First-principles data

F4Re [#12]; DFT-r2SCAN; density 5.41 g/cm³; cohesive energy 4.37 eV/atom; vs experimental value: F4Re (phase not stated): density = 7.49 g/cm³
AlSb [#59], +1.6% (100) biaxial strain; SevenNet-0 (machine-learned potential) (remark: doubtful); lowest optical phonon at the zone centre (negative if imaginary) 58.84 cm⁻¹
NaSCN [Pmn21]; DFT-r2SCAN; static dielectric constant 5
Ga4Nb2Zr3 [#193], (10-10) surface plane; DFT-r2SCAN; work function 4.7 eV
ilmenite CdO3Ti [#148]; DFT-PBE; volume 12 Å³/atom; vs experimental value: volume = 11.85 Å³/atom (diffraction)
AgF2H [#166]; PET-OMAD-S (machine-learned potential); shear modulus (Hill average) 3.82 GPa; Young's modulus (Hill average) 11.16 GPa; elastic constant C11 50.37 GPa; elastic constant C12 43.69 GPa; elastic constant C13 49.49 GPa; elastic constant C33 74.50 GPa
orthorhombic perovskite BaO3Ti, +2% (001) biaxial strain; mBJ; computed band gap 3.0 eV; vs experimental value: BaO3Ti (P4mm): band gap = 3.3 eV (n-type)
BaAuH [P4/nmm]; r2SCAN+rVV10; volume 24 Å³/atom
rock-salt ZrC [Fm-3m], +2.25% biaxial strain in the (001) plane, other dimensions held; PBEsol+SOC; computed band gap 0.0 eV
NaNbO3 [R3c]; DFT-PBE; density 4.420 g/cm³; mean distance to the nearest neighbour 2.001 Å; lattice constant a 5.540 Å; lattice constant c 13.90 Å; mean distance from Na to its 6 nearest neighbours 2.494 Å; vs experimental value: a = 5.481, c = 13.685 Å (12 K, neutron powder diffraction); NaNbO3 (orthorhombic, Pbcm): density = 4.55 g/cm³
Ca3NSb [#221]; DFT-PBE; hole mass (harmonic mean over directions) 0.152 m_e
fluorite-type H2Ti; DFT-PBE; density of states within about 0.2 eV of the Fermi level 0.583 states/eV per atom; mean Fermi velocity 1.895 10⁵ m/s
BaNdMn2O6 [P4/mmm]; DFT-PBE; density 6.81 g/cm³; energy above competing phases 32 meV/atom; states at Fermi level 0.10 per eV per atom
Cl2Cr [#58]; r2SCAN+rVV10; density 3.07 g/cm³; energy above competing phases -32 meV/atom; cohesive energy 3.57 eV/atom; vs experimental value: density = 2878 kg/m³, or 2.878 g/cm³ (298 K), cohesive energy = 3.58 eV per atom (heats of formation)
AlGa3Sb4 [#215]; DFT (LDA); volume 28 Å³/atom
NbS2, sheet, parallel-stacked bilayer with S directly above non-interfacial S; DFT-PBE; density of states within about 0.2 eV of the Fermi level 0.575 states/eV per atom
As2Cd [#98]; PBE+D3; volume 25 Å³/atom
AlAuKP [#156]; DFT-r2SCAN; density 4.66 g/cm³; energy above competing phases 269 meV/atom; cohesive energy 3.17 eV/atom
BeCTi [#187]; DFT-r2SCAN; density 4.42 g/cm³; energy above competing phases 6 meV/atom; cohesive energy 6.04 eV/atom; states at Fermi level 0.07 per eV per atom
Cl6Cs2MnRb [#12]; r2SCAN+rVV10; computed least direct gap 0.47 eV
NdSeTe2 [#63]; optB86b-vdW; formation energy -1.2 eV/atom
STeZn2 [#115], +2.4% (001) biaxial strain; DFT-PBEsol; elastic constant C13 46.29 GPa; elastic constant C33 71.90 GPa; elastic constant C44 36.43 GPa; energy relative to the unstrained cell 5.645 meV/atom; mean in-plane stress, positive in tension 1.767 GPa; Poisson's ratio (Hill average) 0.294
Al2LaRhZn2 [#65]; DFT-PBEsol; density 6.65 g/cm³; states at Fermi level 0.49 per eV per atom
B3 BeS, uniaxial ε_[111] = +3%, ε⊥ = 0; DFT-PBEsol; energy relative to the unstrained cell 7.439 meV/atom; uniaxial stress, positive in tension 5.813 GPa